According to r2SCAN, GeInMg<sub>2</sub>Sr (100) (I4mm) (9.1 Å thick) (remark: doubtful) has an electronic DOS in a window of about ±0.2 eV centered on the Fermi energy of 0.354 states/eV per atom.
According to r2SCAN-L, MoN<sub>3</sub>V<sub>2</sub> (R32) (constrained to the Ta<sub>2</sub>MoN<sub>3</sub> lattice) has an electronic DOS in a window of about ±0.2 eV centered on the Fermi energy of 0.555 states/eV per atom.
At the r2SCAN level, AuNTiZr<sub>2</sub> (P4/mmm) shows an electronic DOS in a window of about ±0.2 eV centered on the Fermi energy of 0.434 states/eV per atom, a spin polarization P close to the Fermi level of 23.96 % and a largest on-site spin moment of 0.529 μ_B.
At the PBEsol level, Mo<sub>5</sub>Ta<sub>3</sub> (Fmmm) shows an electronic DOS in a window of about ±0.2 eV centered on the Fermi energy of 0.497 states/eV per atom, a G<sub>H</sub> of 99.41 GPa, a Young's modulus E in the Hill approximation of 263.9 GPa, a Hill-averaged Poisson ratio of 0.327, a polycrystalline longitudinal sound velocity of 5.415 km s⁻¹ and a shear sound speed (polycrystalline) of 2.743 km s⁻¹.
According to PBEsol, CGe (P-6m2) has an electronic DOS in a window of about ±0.2 eV centered on the Fermi energy of 0.373 states/eV per atom, a Fermi velocity averaged over the Fermi surface of 9.958 10⁵ m/s and a relative total energy (R3m phase taken as zero) of 1151 meV per atom.
According to LDA+SOC, Fe<sub>5</sub>Hf (F-43m) has an electronic DOS in a window of about ±0.2 eV centered on the Fermi energy of 1.217 states/eV per atom, a largest on-site spin moment of 2.650 μ_B and a maximum magnitude of the site-projected orbital moment of 0.094 μ_B.
At the HSE06 level, Ag<sub>4</sub>Ti<sub>3</sub> (I4/mmm) shows an electronic DOS in a window of about ±0.2 eV centered on the Fermi energy of 0.353 states/eV per atom, a spin polarization P close to the Fermi level of 0.78 % and a largest on-site spin moment of 0.859 μ_B.
According to r2SCAN, the (101) surface of Nb8Ru (I4/mmm) (6.1 Å film) has an electronic DOS in a window of about ±0.2 eV centered on the Fermi energy of 1.070 states/eV per atom.
According to PBEsol, Cu5In (P-62m) has an electronic DOS in a window of about ±0.2 eV centered on the Fermi energy of 0.302 states/eV per atom, a direction-averaged Drude plasma frequency of 7.976 eV, an ω<sub>p</sub> (basal plane) of 7.550 eV, an intraband plasma energy for polarisation parallel to the c axis of 8.767 eV, an orientation-averaged ρλ product of 8.446 10⁻¹⁶ Ω m² and a ρλ figure of merit for basal-plane transport of 9.232 10⁻¹⁶ Ω m².
At the LDA level, Ge<sub>2</sub>Te<sub>3</sub> (P-31m) shows an electronic DOS in a window of about ±0.2 eV centered on the Fermi energy of 0.425 states/eV per atom.
At the HSE06 level, As<sub>2</sub>Ga<sub>4</sub>NP (P3m1) shows an electronic DOS in a window of about ±0.2 eV centered on the Fermi energy of 0.044 states/eV per atom.
At the HSE06 level, RuTa<sub>3</sub> (P4/mmm) shows an electronic DOS in a window of about ±0.2 eV centered on the Fermi energy of 0.297 states/eV per atom and a Fermi velocity averaged over the Fermi surface of 7.290 10⁵ m/s.
At the LDA level, ScTiRh (P4/nmm) (on the lattice of ScTiCu) shows an electronic DOS in a window of about ±0.2 eV centered on the Fermi energy of 1.125 states/eV per atom.
According to HISS, Ag<sub>4</sub>GePd<sub>4</sub> (I4/mmm) has an electronic DOS in a window of about ±0.2 eV centered on the Fermi energy of 0.296 states/eV per atom.
At the MS1 level, Co<sub>2</sub>Ge<sub>2</sub>HfNi (P-4m2) shows an electronic DOS in a window of about ±0.2 eV centered on the Fermi energy of 1.020 states/eV per atom.
According to WC, Ga<sub>2</sub>Li<sub>2</sub>Y (I4/mmm) has an electronic DOS in a window of about ±0.2 eV centered on the Fermi energy of 0.474 states/eV per atom.
According to HSE06, BiTaTi<sub>2</sub>Zr<sub>4</sub> (Amm2) has an electronic DOS in a window of about ±0.2 eV centered on the Fermi energy of 0.705 states/eV per atom.
At the OFR2 level, Hf<sub>5</sub>Ir (C2/m) shows an electronic DOS in a window of about ±0.2 eV centered on the Fermi energy of 1.053 states/eV per atom.
According to PBEsol, GaMn<sub>3</sub>N (Pm-3m) (remark: doubtful: the cells may be in different spin or electronic states, so their differences needn't come from the stated change) has an electronic DOS in a window of about ±0.2 eV centered on the Fermi energy of 0.680 states/eV per atom.
At the PBEsol level, C<sub>2</sub>N<sub>2</sub>TaTi<sub>3</sub> (I4/mmm) shows an electronic DOS in a window of about ±0.2 eV centered on the Fermi energy of 0.345 states/eV per atom, a G<sub>H</sub> of 216.6 GPa, a Young's modulus E in the Hill approximation of 524.6 GPa, a C11 of 663.7 GPa, a C12 of 119.7 GPa and a C13 of 124.5 GPa.
According to r2SCAN, Co<sub>3</sub>FePd<sub>2</sub> (11-20) (P3m1) (5.2 Å thick) has an electronic DOS in a window of about ±0.2 eV centered on the Fermi energy of 0.710 states/eV per atom, a spin polarization P close to the Fermi level of -52.17 % and a largest on-site spin moment of 3.216 μ_B.
At the SG4 level, NbS (P-6m2) (biaxially strained by +0.75% in the (0001) plane) shows an electronic DOS in a window of about ±0.2 eV centered on the Fermi energy of 0.599 states/eV per atom, a Fermi velocity averaged over the Fermi surface of 5.844 10⁵ m/s, a strain energy E<sub>s</sub> of 1.585 meV per atom and an average in-plane stress (tensile positive) of 2.421 GPa.
At the HSE06 level, GePTl (P3m1) shows an electronic DOS in a window of about ±0.2 eV centered on the Fermi energy of 0.011 states/eV per atom, a G<sub>H</sub> of 36.27 GPa, a Young's modulus E in the Hill approximation of 90.35 GPa, a C11 of 110.1 GPa, a C12 of 33.23 GPa and a C13 of 28.34 GPa.
At the HSE06 level, GaGd<sub>4</sub>Hg<sub>2</sub>Pt (Pmmm) (uniaxially strained by -2.25% along [010]) shows an electronic DOS in a window of about ±0.2 eV centered on the Fermi energy of 0.581 states/eV per atom, a spin polarization P close to the Fermi level of 28.92 %, a largest on-site spin moment of 7.188 μ_B, a strain energy E<sub>s</sub> of 2.066 meV per atom and a uniaxial tensile stress (negative in compression) of -0.776 GPa.
According to AM05, MoW (Amm2) has an electronic DOS in a window of about ±0.2 eV centered on the Fermi energy of 0.543 states/eV per atom.
According to r2SCAN, Cu<sub>2</sub>Si (P4/nmm) (constrained to the Ni<sub>2</sub>Si lattice) has an electronic DOS in a window of about ±0.2 eV centered on the Fermi energy of 0.265 states/eV per atom, a direction-averaged Drude plasma frequency of 9.103 eV, an ω<sub>p</sub> (basal plane) of 9.891 eV, an intraband plasma energy for polarisation parallel to the c axis of 7.278 eV, an orientation-averaged ρλ product of 6.877 10⁻¹⁶ Ω m² and a ρλ figure of merit for basal-plane transport of 5.879 10⁻¹⁶ Ω m².
According to HSE03, CoCu<sub>2</sub>Ni<sub>3</sub> (100) (Pmn2<sub>1</sub>) (3.7 Å thick) has an electronic DOS in a window of about ±0.2 eV centered on the Fermi energy of 0.252 states/eV per atom and a largest on-site spin moment of 2.164 μ_B.
At the r2SCAN level, a (100) film of RhPd4Ni4 (about 8 Å thick (on the ordered crystal's own axes)) shows an electronic DOS in a window of about ±0.2 eV centered on the Fermi energy of 0.772 states/eV per atom, a spin polarization P close to the Fermi level of -63.51 % and a largest on-site spin moment of 1.075 μ_B.
At the r2SCAN level, AlCoIrZr (F-43m) shows an electronic DOS in a window of about ±0.2 eV centered on the Fermi energy of 0.264 states/eV per atom, a Fermi velocity averaged over the Fermi surface of 4.892 10⁵ m/s, a spin polarization P close to the Fermi level of 99.90 % and a largest on-site spin moment of 1.320 μ_B.
According to r2SCAN+SOC, Ir<sub>2</sub>ZnZr (P4/mmm) has an electronic DOS in a window of about ±0.2 eV centered on the Fermi energy of 0.216 states/eV per atom and a Fermi velocity averaged over the Fermi surface of 5.462 10⁵ m/s.
In the lab, unstrained GeMn3 (Pm-3m) shows an ordered moment of 0.87 μB (powder, for Mn, saturation magnetisation per Mn). According to WC, L12 GeMn<sub>3</sub> (uniaxially strained by -1.2% along [001]) has an electronic DOS in a window of about ±0.2 eV centered on the Fermi energy of 1.204 states/eV per atom, a Fermi velocity averaged over the Fermi surface of 1.351 10⁵ m/s, a spin polarization P close to the Fermi level of -48.29 % and a largest on-site spin moment of 2.317 μ_B.
According to LDA, WFe3Si2 (P4/mmm) (+1.5% uniaxial strain along [100]) has an electronic DOS in a window of about ±0.2 eV centered on the Fermi energy of 0.517 states/eV per atom.